DFT results

1. barium chromate(VI) (BaCrO₄) (P2₁/c, No. 14): DFT-r2SCAN E_hull 0.0 meV atom⁻¹, cohesive energy 5.39 eV atom⁻¹, calculated density 4.32 g/cm^3; vs experimental value: BaCrO4 (phase not stated): density 4.498 g/cm³ (288 K, orthorhombic)
2. dicalcium ruthenate (Ca₂RuO₄) (P2₁/c, No. 14): DFT-r2SCAN arithmetic mean of the phonon frequencies 318 1/cm, Debye temperature θ_D from the average phonon frequency 609 K, largest frequency gap in the phonon band structure 0 1/cm, ZPE 59.1 meV atom⁻¹, constant-volume specific heat (Cv, 298 K) 0.575 J/(g K); vs experimental value: Ca2RuO4 (orthorhombic S-Pbca layered perovskite): Debye temperature 400 K (single crystal, calorimetric, relaxation calorimetry)
3. Ti2Nb2Co (I4/mmm): DFT-r2SCAN maximum spin moment within an atomic sphere 1.41 Bohr magnetons
4. C₁₁H₁₂CoN₂O₄ (P1̄, No. 2): r2SCAN+rVV10 B/G 2.19, longitudinal wave velocity 3.94 km/s, transverse wave speed c_T 2.10 km/s, average speed of sound 2.34 km/s, θ_D 336 K, minimum lattice thermal conductivity 1.1 W/mK
5. NiNa₂Se₂ (Cmc2₁, No. 36): DFT-r2SCAN E_hull 19 meV atom⁻¹, cohesive energy 3.25 eV atom⁻¹, calculated density 4.11 g/cm^3
6. Ni₈Sb (001) (I4/mmm, No. 139), film thickness 7.2 Å: r2SCAN+rVV10 N(E) within ~0.2 eV of E_F 1.080 states/eV per atom, spin polarization near the Fermi level -57.95 %, largest local magnetic moment (spin contribution) 0.677 Bohr magnetons
7. GaAgBe₂Se₄ (I4̄2m, No. 121): DFT (LDA) m_h* (harmonic average over directions) 0.298 m0
8. TaC(100)/δ-NbN(100) junction: r2SCAN+rVV10 interfacial work of separation 3.42 J/m^2, closest atomic contact across the interface 2.20 Å, contact potential difference Φ(TaC) − Φ(NbN) 0.34 eV